Calculated properties

With DFT-r2SCAN, we obtain for Cs1 O2 Sm1 (No. 194) an elastic constant C11 of 178 GPa, an elastic constant C12 of 56.5 GPa, an elastic constant C13 of 33.2 GPa, an elastic constant C33 of 136 GPa and an elastic constant C44 of 20.7 GPa.
Calculations on Fe2 Hf1 Zr1 (No. 123) with DFT-r2SCAN yield an absorption cross section per unit volume of a small sphere in water from 400 to 700 nm of 11 μm²/μm³ and an absorption cross section per unit volume of a small sphere in water from 700 to 1350 nm of 4.4 μm²/μm³.
With r2SCAN+U+rVV10, we obtain for C3H8CoN2O6 (No. 19) a calculated band gap of 3.75 eV.
With r2SCAN+U+rVV10, we obtain for Tl2BaMnBr6 (P21/c) a modulus of the Mn atomic spin moment with SO coupling of 4.56 μB.
Calculations on F1 Ge4 Na5 O16 Pr4 (No. 82) with DFT-r2SCAN yield a constant-volume specific heat (Cv, 298 K) of 0.481 kJ/(kg K).
When Ge2 Mn1 Na2 Se6 (I4/mcm) is measured, a = 7.772, c = 19.077 Å (153 K, diffraction). Calculations on Ge2 Mn1 Na2 Se6 (No. 140) with r2SCANh yield a length of lattice vector a of 7.982 angstrom and a cell length c of 19.065 angstrom.
Calculations on Bi2 Pd1 Rh1 Sr1 (No. 11) with r2SCAN+rVV10 yield a main component Vzz of the EFG tensor at Pd of -1.54 ×10²¹ V/m², a (Vxx − Vyy)/Vzz at the Pd site of 0.81, an unsigned quadrupole coupling constant (QCC) of Pd of 24.6 MHz and a max. NQR freq. (Pd) of 6.73 MHz.
Calculations on (HCl)(HI) (Cm) with r2SCAN+rVV10 shifted to the HSE06 gap yield a refractive index nb at 589 nm of 1.63, a principal index of refraction at λ = 589 nm with vibration direction 17° from c of 1.79 and a refractive index at 589 nm in a direction 17° from the a axis of 1.83.
With DFT-r2SCAN, we obtain for Ba4GeP (P4/mmm) a volume magnetization μ0M of 0.048 T and a spin polarization P at the Fermi energy of 79 %.
With DFT-PBEsol, we obtain for Ge3 Y2 Zn1 (No. 187) a lowest q = 0 optical phonon frequency ν_opt (minus sign if imaginary) of 41.92 cm^-1.
Calculations on SnGeO4 (Cmcm) with r2SCAN+rVV10 yield a magnetic moment of 0.00 μB per atom.
With DFT-r2SCAN, we obtain for La2 Ni1 Rh1 Zn4 (No. 38) a mean atomic volume of 19.0 Å^3/atom.
Calculations on La1 Li1 O8 W2 (No. 2) with DFT-r2SCAN yield an effective hole mass 12° away from the [1−10] direction of 4.1 m0, an effective hole mass 11° away from the [110] direction of 7.9 m0 and a hole effective mass mh* at 5° from the (001) normal of 17 m0.
Calculations on non-crystalline Fe69Ta5B26 (at.%) with DFT-r2SCAN (remark: a learned potential made the glass) yield a mass per unit volume of 8.054 g/cm^3, a mean coordination number of 12.035, a bond length (mean) of 2.461 angstrom and an E_form of -0.017 eV/atom.
Calculations on Ag3O (P-31m) with DFT-r2SCAN yield a (1/ρ)(dρ/dT) at room temperature of 0.38 % per K, a 77 K resistivity of 8.4 uOhm cm, a 300 K resistivity of a 8 nm line along the most conductive of the three axes of 110 uOhm cm, a 300 K current-weighted mean free path of conduction electrons of 14 nm, a Drude momentum relaxation time at room temperature of 28 fs and a Wiedemann–Franz estimate of κe at room temperature of 13 W/m-K.
Experimentally, unstrained AuIn2 (Fm-3m) has a band gap of 0 eV (a metal, no gap). With DFT-PBEsol, we obtain for AuIn2 (Fm-3m) (-0.75% uniaxial strain along [111]) a calculated band gap of 0.00 eV.